Q: What does PET-MAD-S 1.6 (machine-learned potential) give for HfZrS2Te2 (P3m1, no. 156) (remark: doubtful: it includes the strain energy of another functional's geometry)?
A: The E_f is -1.43 eV/atom.

Task: estimate the r2SCAN result for RbNiVS3 (P21/m).
Answer: average volume per atom 20.9 A^3/atom

Task: estimate the B3LYP result for the magnesium cadmium zinc oxide Mg2CdZnO4 (I-42m, no. 121).
Answer: calculated electronic band gap 3.32 eV

In the lab, PbS (Fm-3m) shows a volume of 26.15 Å³/atom (diffraction).
Q: What does PBE+D3 give for galena (lead monosulfide)?
A: The average volume per atom is 26.1 A^3/atom.

Task: estimate the r2SCAN+U+rVV10 result for CsMnInBr4 (P21/m).
Answer: ⟨μ_spin(Mn)⟩ including induced moments 5 μ_B

Task: estimate the r2SCAN result for HfZrCS (P-3m1, no. 164).
Answer: partial DOS of Hf 5d states at EF per eV and Hf atom 0.22, partial DOS of Zr 4d states at EF per eV and Zr atom 0.33, partial DOS of C 2p states at EF per eV and C atom 0.029 and partial DOS of S 3p states at EF per eV and S atom 0.028

Q: What does HSE06 give for the gold gallium telluride AuGa5Te8 (C2, no. 5)?
A: The calculated electronic band gap is 0.58 eV.

Q: What does r2SCAN give for the calcium nickel ruthenium oxide Ca2NiRuO6 (C2/m, no. 12)?
A: The hull distance is 31 meV/atom, the E_coh is 5.22 eV/atom and the ρ is 5.07 g cm⁻³.

Task: estimate the HSEsol result for CoMnVS4 (Cm) (spins parallel).
Answer: net magnetic moment μ 0.43 Bohr magnetons per atom

Q: What does r2SCAN+rVV10 give for Sn4PS2Cl (C2, no. 5)?
A: The ρ is 4.93 g cm⁻³, the energy above the convex hull of competing phases is 101 meV/atom and the E_coh is 3.51 eV/atom.

Task: estimate the r2SCAN result for the sodium iron uranium nitride Na4FeU3N8 (C2/m, no. 12).
Answer: average volume per atom 14.1 A^3/atom

Q: What does r2SCAN give for the Sc-Rh-Ir-Ga compound Sc2RhIrGa4 (Amm2, no. 38)?
A: The average QTAIM charge of Sc is 1.62 e, the average QTAIM charge of Rh is -1.37 e, the average QTAIM charge of Ir is -1.75 e and the average QTAIM charge of Ga is -0.03 e.

Q: What does r2SCAN+rVV10 give for Pu2Ti2O5Te2 (I4/mmm, no. 139)?
A: The saturation magnetisation μ_0M_s is 0.59 T and the spin polarisation at the Fermi level is 91 %.

Task: estimate the HSE06 result for CaCo4(TeO3)4Cl2 (C2/c).
Answer: largest sphere-integrated Co moment magnitude 2.60 μ_B

Task: estimate the r2SCAN result for the Ni-Rh-Zn compound Ni8Rh6Zn (P-1, no. 2).
Answer: Drude plasma frequency 3.49 eV, rms Fermi velocity ⟨v_F²⟩^(1/2) 2.40 ×10⁵ m/s, bulk resistivity × electron mean free path 12.5 ×10⁻¹⁶ Ω m², ωp,min 3.09 eV, ωp,max 3.93 eV and product of resistivity and electron mean free path along the most favourable axis 11.9 ×10⁻¹⁶ Ω m²

Task: estimate the r2SCAN result for cubic sodium monosulfide.
Answer: B/G 1.56, longitudinal sound velocity vL 5.52 km/s, speed of sound (transverse waves) 3.24 km/s, average acoustic velocity 3.59 km/s, TD 376 K and κL,min 0.83 W m-1 K-1

Q: What does r2SCAN give for the Fe-Ni compound FeNi4 (Immm, no. 71)?
A: The C11 is 381 GPa, the C12 is 171 GPa, the C13 is 84.8 GPa, the C22 is 301 GPa, the C23 is 172 GPa and the C33 is 368 GPa.

Q: What does r2SCAN+rVV10 give for amorphous As14Se59Te27 (remark: a learned potential made the glass)?
A: The harmonic specific heat at 500 K is 0.268 kJ/(kg K) and the harmonic specific heat at 600 K is 0.270 kJ/(kg K).

Q: What does r2SCAN shifted to the HSE06 gap give for ZnMnSe2 (P3m1)?
A: The RI at 589 nm (polarization ⊥ c) is 2.60 and the nc(589 nm) is 2.59.

Q: What does r2SCAN give for Cu12VAs3S16 (R3c, no. 161)?
A: The average QTAIM charge of Cu is 0.56 e, the average QTAIM charge of V is 1.46 e, the average QTAIM charge of As is 1.03 e and the average QTAIM charge of S is -0.70 e.

Task: estimate the r2SCAN+U result for NiRuSbO6 (P-31c, no. 163).
Answer: maximum phonon frequency 695 1/cm, phonon band center 392 1/cm, first-moment Debye temperature 752 K, largest phonon band gap 36 1/cm, energy of zero-point lattice vibrations 72.9 meV/atom and specific heat cv at 298 K 0.434 kJ/(kg K)

Task: estimate the HSE06 result for the Mg-Sc-Ag compound MgSc2Ag (Fm-3m, no. 225) (lattice fixed to that of MgY2Ag).
Answer: calculated electronic band gap 0.00 eV

Q: What does r2SCAN give for the (101) surface of YbFe2Ge2 (I4/mmm) (ending in half a plane of Yb over Fe)?
A: The vacuum work function is 3.36 eV.

Task: estimate the PET-MAD-S 1.6 (machine-learned potential) result for the iridium bismuth phosphide IrBiP (P2_1/c, no. 14).
Answer: average volume per atom 20.0 A^3/atom